* TlFeO2 in Ima2: r2SCAN+U D_calc 7.47 g/cc
* Na3TaSe4 in I-43m: r2SCAN D_calc 4.51 g/cc, cohesive energy (E_coh) 3.82 eV/atom
* RbBi2 in P63/mmc: PBE D_calc 7.29 g/cc, cohesive energy (E_coh) 2.22 eV/atom, total DOS at the Fermi energy 0.53 per eV per atom
* AgRuO3 in Fd-3m: r2SCAN D_calc 6.63 g/cc, cohesive energy (E_coh) 4.30 eV/atom, total DOS at the Fermi energy 0.13 per eV per atom
* Li2AlBS4 in I-4: r2SCAN D_calc 2.15 g/cc, energy above the convex hull of competing phases 28 meV/atom, cohesive energy (E_coh) 4.26 eV/atom
* MgIr4 in I4/m: PBEsol D_calc 18.48 g/cc, total DOS at the Fermi energy 0.61 per eV per atom
* SrAs2 in P21/m: r2SCAN+rVV10 D_calc 5.16 g/cc, energy above the convex hull of competing phases 23 meV/atom, cohesive energy (E_coh) 3.61 eV/atom, total DOS at the Fermi energy 0.05 per eV per atom
* Mn2Cu2AsP in C222: r2SCAN D_calc 6.12 g/cc, energy above the convex hull of competing phases 50 meV/atom, cohesive energy (E_coh) 3.70 eV/atom
* MnCrO3 in P-1: r2SCAN+U D_calc 5.14 g/cc
* Cs2LiMnO4 in Cmc21: r2SCAN D_calc 4.39 g/cc, energy above the convex hull of competing phases -20 meV/atom, cohesive energy (E_coh) 4.16 eV/atom
* InI in Cmcm: rev-vdW-DF2 D_calc 5.420 g/cc, mean distance to the closest neighbouring atom 3.253 Å, lattice constant a 4.787 Å, b lattice parameter 12.79 Å, lattice constant c 4.838 Å, average In-site bond length (9 nearest neighbors) 3.559 Å; vs measured: density = 5.32 g/cm³, a = 4.75, b = 12.76, c = 4.91 Å (diffraction, on the paper's own axes)
* AuBi2I in P63/mmc: r2SCAN D_calc 9.13 g/cc, energy above the convex hull of competing phases 32 meV/atom, cohesive energy (E_coh) 2.46 eV/atom, total DOS at the Fermi energy 0.12 per eV per atom